- Pb6Se4SnTe3 (space group Cm, monoclinic), neutral Se vacancy defect (site 2 of 4), 42-site supercell, all Δμ = 0 relative to the elemental phases: DFT-PBEsol defect formation enthalpy ΔHf 2.21 eV
- C4HfNbTi2 (space group P2/m, monoclinic): DFT-r2SCAN volume-specific absorption cross-section σ_abs/V of a small sphere in H₂O (400–700 nm) 9.8 μm²/μm³, volume-specific absorption cross-section σ_abs/V of a small sphere in H₂O (700–1350 nm) 9.1 μm²/μm³
- IrGa3 (space group P42/mnm): HSE06 + spin-orbit coupling thermopower S (undoped, a direction, 300 K) -49 uV/K, thermopower S (undoped, a direction, 600 K) -71 uV/K, thermopower S (undoped, a direction, 900 K) -101 uV/K, undoped c-axis Seebeck coefficient at room temperature 132 uV/K, undoped c-axis Seebeck coefficient at 600 K 126 uV/K, undoped c-axis Seebeck coefficient at 900 K 95 uV/K
- NbO8Rb3 (space group I-42m, tetragonal), n-type conduction: HSE06 + spin-orbit coupling absolute Seebeck coefficient S(T = 600 K) at doping level N = 1e+18 cm⁻³ -686 uV/K, absolute Seebeck coefficient S(T = 600 K) at doping level N = 1e+19 cm⁻³ -487 uV/K, absolute Seebeck coefficient S(T = 600 K) at doping level N = 1e+20 cm⁻³ -291 uV/K, absolute Seebeck coefficient S(T = 600 K) at doping level N = 1e+21 cm⁻³ -107 uV/K
- La2O12S3 (space group C2/c, monoclinic): r2SCAN + spin-orbit coupling valence-band spin splitting Δv 0.00 meV, linear spin-splitting coefficient for holes 0.00 eV Å, conduction-band spin splitting Δc 0.00 meV, conduction band spin splitting parameter αc 0.00 eV Å
- AlCo2V (space group P4/mmm, tetragonal): DFT-PBEsol DOS near EF (about ±0.4 eV) 0.864 states/eV per atom, spin polarization near EF 46.72 %, largest local magnetic moment (spin contribution) 0.795 μB [measured: AlCo2V (Fm-3m): ordered moment 0.92 μB (for Co)]
- BrGaI (space group P1, triclinic): r2SCAN+rVV10 effective mass of electrons 0.42 m₀
- BaPdSb2 (space group Cmcm, orthorhombic): r2SCAN+rVV10 Ba 5d partial density of states at the Fermi level per eV per Ba atom 0.20, Pd 4d partial density of states at the Fermi level per eV per Pd atom 0.19, Sb 5s partial density of states at the Fermi level per eV per Sb atom 0.031, Sb 5p partial density of states at the Fermi level per eV per Sb atom 0.33
- CGe3Lu5 (space group P63/mcm, hexagonal): DFT-r2SCAN electron occupation of the 5d subshell per lutetium atom 2.1, electron occupation of the 4f subshell per lutetium atom 14, lutetium 4f band centre (filled states only, Fermi level at zero) -4.62 eV, electron occupation of the 4s subshell per germanium atom 1.3, germanium 4s band centre (filled states only, Fermi level at zero) -8.42 eV, electron occupation of the 4p subshell per germanium atom 3.1
- BaGa2Se2Te2 (space group Cccm, orthorhombic): DFT-PBEsol (remark: doubtful) direction-averaged optical dielectric constant 7.708, orientation-averaged phonon thermal conductivity at room temperature 1.319 W m-1 K-1, average lattice thermal conductivity of the isotopically pure crystal at room temperature 1.333 W m-1 K-1, n_avg (long-wavelength limit, mean over directions) 2.776
- AlO4P (space group C2, monoclinic): r2SCAN + spin-orbit coupling r2SCAN Eg w/ SOC 6.34 eV [measured: AlO4P (phase not stated): optical gap 8.1 eV]
- ScFe6Sn6 (space group P6/mmm), (10-10) surface, ending in ScFe2Sn2 over 2 Sn: DFT-r2SCAN work function 4.06 eV
- amorphous Si61Al30Ge9 oxide: r2SCAN+rVV10 (remark: a learned potential made the glass) dens. 2.54 g/cm^3
- LiMn(SO4)(OH) (space group P21/c): r2SCAN+U formation energy per atom -1.87 eV atom⁻¹
- PdPbF6 (space group R-3), -2% biaxial strain in the (0001) plane: DFT-HSE06 (remark: doubtful: it relaxed to a cell whose proportions differ from the given one's by over 8%) mean atomic volume 17.7 Å^3/atom
- Tl2PdS2 (space group Cmc21): PBE0 calculated direct band gap 1.486 eV
- Ge2Pt3Rh (space group Pmc21, orthorhombic): DFT-r2SCAN absorptive part of the interband relative permittivity at 0.5 eV 40, absorptive part of the interband relative permittivity at 0.75 eV 38, absorptive part of the interband relative permittivity at 1 eV 34, absorptive part of the interband relative permittivity at 1.25 eV 34, absorptive part of the interband relative permittivity at 1.5 eV 26, absorptive part of the interband relative permittivity at 2 eV 22
- ZnSeO4·H2O (space group C2/c): DFT-HSE06 calculated Eg 5.10 eV
- AlGa2V6 (space group P-1, triclinic): DFT-r2SCAN mean atomic volume 13.7 Å^3/atom
- O8ScSe2V (space group P21/c, monoclinic): DFT-r2SCAN Vzz at the Sc nucleus 3.01 ×10²¹ V/m², EFG asymmetry parameter η at the Sc site 0.31, Sc quadrupolar coupling constant CQ (absolute value) 16.0 MHz, highest nuclear quadrupole resonance frequency of scandium 3.40 MHz, Vzz at the V nucleus -6.51 ×10²¹ V/m², EFG asymmetry parameter η at the V site 0.76
- F5PdRb2 (space group P4/mmm, tetragonal): r2SCAN shifted to the HSE06 gap calculated absorption onset energy minus bandgap 0.03 eV, absorption threshold for vertical transitions at α = 10 μm⁻¹ 2.99 eV, coefficient of direct absorption for 589 nm light 0.00 per μm, ideal PCE at 0.5 μm absorber thickness (direct transitions only) 4.6 %
- Zr6AuZn5 (space group Immm): DFT-r2SCAN Bader volume averaged over Zr sites 16.6 Å3, Bader volume averaged over Au sites 25.8 Å3, Bader volume averaged over Zn sites 19.8 Å3
- KPuO(PO4) (space group C2/c): DFT-r2SCAN valence-band effective DOS at room temperature 9.6e+20 cm^-3, E(VB) − E(VB−1) in the spin channel of the valence-band maximum 0.18 eV, energy spacing ΔE between the α- and β-spin valence-band tops 1.60 eV
- La4MgRh (space group F-43m, cubic): DFT-r2SCAN (remark: metallic, and in good metals electrons carry most of the heat) B/G ratio 2.54, longitudinal acoustic velocity 3.29 km/s, shear wave velocity 1.67 km/s, Debye sound velocity vD 1.87 km/s, Debye temperature (ΘD) 177 K, lower limit of lattice thermal conductivity 0.37 W m-1 K-1